First-principles data

Crystal	Symmetry	Case	expt.	Method	Remark	Result
Cs2ZrTe3 (311)	Cmcm, no. 63	-	-	r²SCAN	-	surface energy per unit area 0.17 J m-2
Re in Ni at 450 K	-	-	-	r²SCAN	-	grain boundary segregation free energy -0.077 eV; minimum segregation energy -0.128 eV; volume change per dissolved impurity atom 4.384 Å³
MgPdPtIn	F-43m	-	-	r²SCAN	-	second-order elastic constant C11 145 GPa; second-order elastic constant C12 133 GPa; second-order elastic constant C44 72.2 GPa
C7H9N	Fdd2, no. 43	-	-	r2SCAN+rVV10	-	first-neighbor distance r(C–H) 1.08 Å; first-neighbor distance r(C–N) 1.34 Å
BaIr2Ga3	Cmcm, no. 63	substitutional indium on the gallium site (6-fold site), 1 out of 12	-	PBEsol	-	DOS near EF (about ±0.4 eV) 0.439 states/eV per atom
Ag2HgSnS4	I-42m, no. 121	-	-	BEEF-vdW	-	ΔHf -0.25 eV per atom
3R-MoSe2	R3m	-	MoSe2 (P63/mmc): smallest direct gap 1.54 eV (spectroscopic ellipsometry)	HSE06+D3(BJ)	-	calculated smallest direct gap 1.910 eV
LaTlO3	P63/mmc	-	-	r²SCAN	-	mass density 7.857 g/cc; mean nearest-neighbor separation 2.230 Å; a-axis lattice constant 3.954 Å; unit-cell parameter c 12.22 Å; mean distance between the thallium site and the 5 closest atoms 2.224 Å
Ca4SeS3	P2/c, no. 13	-	-	r²SCAN	-	conduction-band density-of-states effective mass 1.1 m_e; effective density of states in the conduction band at 300 K 2.7e+19 cm⁻³; splitting between the lowest and second-lowest conduction bands 0.00 eV; hole eff. mass 0.88 m_e; density of states effective mass of holes 1.2 m_e; Nv at 300 K 3.2e+19 cm⁻³
MgV2O4	P1	-	-	HSE06	-	high-frequency dielectric constant ε∞ 4.22; optical refractive index 2.05; Δn 0.044; reflectance in the transparent region below the gap 0.119; electronic dipole polarizability 9.24 Å³ per formula unit
NiRh3B3	R-3, no. 148	-	-	r²SCAN	-	density of states at the Fermi level 0.31 per eV per atom
Fr2SrV4O12	P4/mmm	-	-	r2SCAN+U	-	rms displacement of Fr along c at 298 K 0.117 Å; Fr RMS displacement ⊥ c at 298 K 0.124 Å; rms displacement of Sr along c at 298 K 0.101 Å; Sr RMS displacement ⊥ c at 298 K 0.094 Å; rms displacement of V along c at 298 K 0.096 Å; V RMS displacement ⊥ c at 298 K 0.086 Å
HfS2	Fd-3m	-	-	r²SCAN	-	average Bader volume of Hf 12.1 Å³; average Bader volume of S 28.7 Å³
amorphous Zr54Ta24Ti22 oxide	-	-	-	r2SCAN+rVV10	a learned potential made the glass	Cahill-Pohl lower limit to the thermal conductivity at 300 K 1.0 W m-1 K-1; Cahill-Pohl lower limit to the thermal conductivity at high T 1.1 W m-1 K-1; longitudinal sound velocity 5.29 km s⁻¹; transverse acoustic velocity 2.83 km s⁻¹
MnPt2Zn	P4/mmm	-	-	r²SCAN	-	density of states at the Fermi level with spin-orbit coupling 0.27 per eV per atom; spin-orbit-corrected cohesive energy E_coh 4.40 eV per atom
amorphous Se0.85Ge0.15	-	-	-	r2SCAN+rVV10	a learned potential made the glass; its conductivities tend to be high	Cahill-Pohl lower limit to the thermal conductivity at 300 K 0.24 W m-1 K-1; Cahill-Pohl lower limit to the thermal conductivity at high T 0.25 W m-1 K-1; longitudinal sound velocity 2.06 km s⁻¹; transverse acoustic velocity 1.13 km s⁻¹
Y2MgMnO6	P21/c, no. 14	-	-	r2SCAN+U	-	shear elastic modulus 101 GPa; E-modulus 256 GPa; Poisson's coefficient ν 0.26; mass density 5.39 g/cc; bulk modulus B 181 GPa; A^U 0.10
Zn4B6O12Se	I-43m, no. 217	-	band gap 4.42 eV (optical)	GW (G0W0@r2SCAN)	-	calculated smallest direct gap 7.21 eV; quasiparticle weight at the valence band maximum 0.82; Z factor at the conduction band edge 0.85; calculated Eg (with SOC) 7.17 eV; calculated smallest direct gap including spin–orbit coupling (SOC) 7.17 eV
silver indium tungsten oxide	P2/c, no. 13	substitutional nitrogen on the oxygen site, on the 4g position, fractional coordinates 0.38, 0.12, 0.9	-	DD-RSH-CAM	-	E(1+/1−) - E_VBM 1.66 eV; E_CBM - E(1+/1−) 3.05 eV
K2Na2Eu4Nb2O13	C2/c, no. 15	-	-	r²SCAN	-	me*[001] 35 m_e
La5GaSn2	I4/mcm	(211) surface	-	r²SCAN	-	surface energy per unit area 0.83 J m-2
K3AsO3S	R3c, no. 161	-	-	r²SCAN	-	potassium electric field gradient (Vzz) -2.79 ×10²¹ V/m²; ηQ(K) 0.68; magnitude of e²qQ/h at the K site 4.07 MHz; highest nuclear quadrupole resonance frequency of potassium 2.19 MHz; arsenic electric field gradient (Vzz) 5.17 ×10²¹ V/m²; ηQ(As) 0.00
Rb2KNa3Br6	C2/m, no. 12	-	-	r2SCAN+rVV10	-	effective mass of holes at an angle of 16° to [10−1] 3.2 m_e; hole effective mass along the b axis 3.5 m_e; effective mass of holes at an angle of 26° to [101] 3.6 m_e
Ba2Sm2Fe4O11	Cmmm, no. 65	-	-	r2SCAN+U	-	barium electric field gradient (Vzz) 7.56 ×10²¹ V/m²; ηQ(Ba) 0.82; magnitude of e²qQ/h at the Ba site 43.2 MHz; highest nuclear quadrupole resonance frequency of barium 23.9 MHz